Simulation summary

GGA-PBE predicts that Rh2MnGe [No. 139] has a density ρ of 9.94 g cm⁻³, an energy relative to the most stable decomposition products of -34 meV per atom, an E_coh per atom of 5.20 eV per atom and an electronic DOS g(E_F) of 0.25 per eV per atom.
GGA-PBEsol predicts that CaThF6 [No. 51] has a net magnetization of 0.00 μB/atom.
When EuO (Fm-3m) is measured, the band gap is 1.12 eV. HSE06 predicts that rock-salt europium monoxide has a calculated bandgap energy of 0.22 eV.
PBEsol0 predicts that ScInAlN3 [No. 156] has a calculated lowest direct bandgap of 4.255 eV.
In experiments on CaCl2 (Pnnm), the volume is 28.09 Å³/atom (diffraction). r2SCAN+rVV10 predicts that calcium chloride [No. 129] (spin polarization neglected) has a volume of 23.7 Å³ per atom.
r2SCAN+rVV10 predicts that potassium aluminate [No. 92] (gap: HSE06, wavelength: 589, thickness: 500) has a calculated Kane energy E_P of the lowest direct interband transition of 0.00 eV.
r2SCAN+D4 predicts that PtS2Cl6 [No. 2] has a density ρ of 3.44 g cm⁻³ and an energy relative to the most stable decomposition products of 49 meV per atom.
r2SCAN+rVV10 gives YAc3Nb4O16 [No. 81] a formation energy from the elements of -3.46 eV per atom.
r2SCAN+D3(BJ) gives a free-standing 2D crystal of trigonal antimony triiodide (2 ML) a cleavage energy of 0.19 J/m^2.
As measured, Tl2Hg3Se4 (C2/c) has an optical gap of 1.57 eV (at an unstated temperature). HSE06+D3 predicts that Tl2Hg3Se4 [No. 15] has a calculated minimum vertical gap between the valence and conduction bands of 1.76 eV, a density ρ of 9.23 g cm⁻³ and an energy relative to the most stable decomposition products of -19 meV per atom.
GGA-PBE predicts that β1-NiZn has a density of states N(E) averaged over approximately E_F ± 0.2 eV of 0.313 states/eV per atom, an average Fermi velocity of 7.000 10⁵ m/s, a VRH shear modulus G of 62.97 GPa, an isotropic Young's modulus in the Voigt–Reuss–Hill (VRH) scheme of 165.7 GPa, an elastic tensor component C11 of 229.6 GPa and an elastic tensor component C12 of 86.26 GPa.
In the lab, PtCu3 (Pm-3m) shows a formation enthalpy of -43.2 kJ/mol. r²SCAN gives PtCu3 [No. 47] a formation energy from the elements of -0.12 eV per atom.